KAgC2 in P4/mmm, -2.25% biaxial strain in the (110) plane, other dimensions held | r²SCAN+D3(BJ)-ATM | strain energy Es: 14.23 meV/atom | mean in-plane stress σ∥ (positive = tensile): -4.624 GPa
tetragonal Ti2KAs2O in P4/mmm, No. 123 | DFT-r2SCAN | enthalpy of formation: -1.54 eV per atom
monoclinic CuC4ONH7Cl in C2/m, No. 12, (010)-oriented surface, outermost layer 2 H, subsurface Cl | r²SCAN+rVV10 | mean of the two principal surface stresses (tension positive): 0.0 N/m
orthorhombic HfBa7N6 in Pbcn, No. 60 | DFT-r2SCAN | ΔE_hull: 33 meV/atom | atomisation energy per atom: 4.39 eV per atom | mass per unit volume: 6.25 g/cc | E_form (SOC): -0.870 eV per atom
monoclinic ZnCuIr2 in C2/m, No. 12 | DFT-r2SCAN | enthalpy of formation: -0.07 eV per atom
orthorhombic GeSe(001) with a cubic YIr2(110) overlayer | r²SCAN+rVV10 (remark: this method failed a lab check: work of separation) | W_sep: 2.58 J/m2
triclinic Pt5Ni6 in P1, No. 1 | DFT-r2SCAN | mean Ni Bader volume: 10.3 Å^3 | mean Pt Bader volume: 16.3 Å^3
trigonal ordered Ba0.5Sr0.5MgPH in P3m1, No. 156, (2,2) superlattice | PET-OMat-S (machine-learned potential) | average volume per atom: 20.4 Å3/atom
Sr6CaZr(BO3)6 in R-3, Ho on Ca's site | r²SCAN with HSE06 band edges (remark: further charges may be stable) | ZPL energy for hole capture by the 0 charge state: 4.57 eV | relaxation energy E_rel (hole capture, initial charge 0): 1.27 eV | avg. phonon energy (h⁺ capture at q = 0): 81 meV | HR factor S, lower limit (h⁺ capture, charge state 0): 15.6 | classical nonradiative hole-trapping barrier (defect charge 0 before capture): 2.15 eV | photoluminescence peak energy for radiative recombination of a valence-band hole with the defect in charge state 0: 3.30 eV
CoNi2Be3 in Cmmm | DFT-r2SCAN | free-carrier plasma energy without interband screening: 5.01 eV | smallest principal Drude plasma energy ħω_p: 4.91 eV | lowest volume plasmon energy Ep: 20.03 eV | negative of the ratio of the real to the imaginary part of the permittivity at 633 nm: 0.11 | absorptance averaged over the solar spectrum in the opaque limit: 39 % | T_lum (film thickness 10 nm): 23 %
ScSiSe3 in R-3, Br on Se's site, in the growth that favours it most | r²SCAN+rVV10 with HSE06 band edges | defect formation energy with EF halfway between the VBM and CBM: 0.58 eV
orthorhombic TaRb3S4 in Pnma, No. 62 | r²SCAN+rVV10 | energy separation ΔE to the next valence band: 0.00 eV
tetragonal Al5Ni4Co in P4/mmm, No. 123 | DFT-r2SCAN | spectral extent of optical hyperbolicity: 0.00 eV | average interband ε₂ between 800 and 2500 nm: 13
melt-quenched amorphous B38Ni50Ta12 | DFT-r2SCAN (remark: a learned potential made the glass) | dens.: 9.54 g/cc
In3SeS3 in I-43m, (110) surface | DFT-r2SCAN | work function φ: 4.40 eV
K2Cd2OSe2 in C2/m, +3% biaxial strain in the (010) plane | DFT-PBEsol | theoretical lowest direct bandgap: 1.103 eV
Cs4MgCd2BeAu4Te8 in C222 | r²SCANh | high-frequency dielectric constant: 5.27 | wavenumber of the lowest optical phonon at the Γ point: 12 cm-1 | frequency of the highest optical mode at the Γ point (LO–TO splitting included): 394 cm-1
cubic AlAuNiTi in F-43m, No. 216 | DFT-r2SCAN | wavelength of the reflectance dip: 690 nm | reflectance at the local minimum of the reflection spectrum: 41 %
triclinic C4H32Ca3O26P2 in P-1, No. 2 | r²SCAN+rVV10 | average volume per atom: 8.6 Å3/atom [observed: volume = 8.93 Å³/atom (150 K, diffraction)]
grumiplucite (HgBi2S4) in C2/m, No. 12, positive charge carriers (holes) | HSE06 + spin-orbit coupling | (S²σ/τ)_max at T = 300 K: 11 ×10¹⁰ W/(m K² s) | (S²σ/τ)_max at T = 600 K: 25 ×10¹⁰ W/(m K² s) | (S²σ/τ)_max at T = 900 K: 36 ×10¹⁰ W/(m K² s)
orthorhombic La3SiSb in Cmmm, No. 65 | r²SCAN+rVV10 | average interband ε₂ between 800 and 2500 nm: 22
hexagonal Ga3Ce3Ge2O10S3 in P-62c, No. 190, with r2SCAN cell and atomic positions | LAK | theoretical bandgap: 1.05 eV
stibnite Sb2S3 in Pnma, Sb vacancy, site 4c at 0.03 0.25 0.17 | r²SCAN+rVV10 with HSE06 band edges (remark: further charges may be stable) | (+1/+3) CTL above the VBM: 0.15 eV | (+1/+3) CTL below the CBM: 1.67 eV | (-3/+1) CTL above the VBM: 0.74 eV | (-3/+1) CTL below the CBM: 1.09 eV
tetragonal MnNi3Sc2Ge4 in P-4m2, No. 115 | MACE-MPA-0 (machine-learned potential) | isotropic shear modulus μ (Hill approximation): 36.84 GPa | VRH Young's modulus: 99.95 GPa | elastic constant C11: 134.2 GPa | elastic constant C12: 99.13 GPa | elastic constant C13: 101.1 GPa | elastic constant C33: 188.5 GPa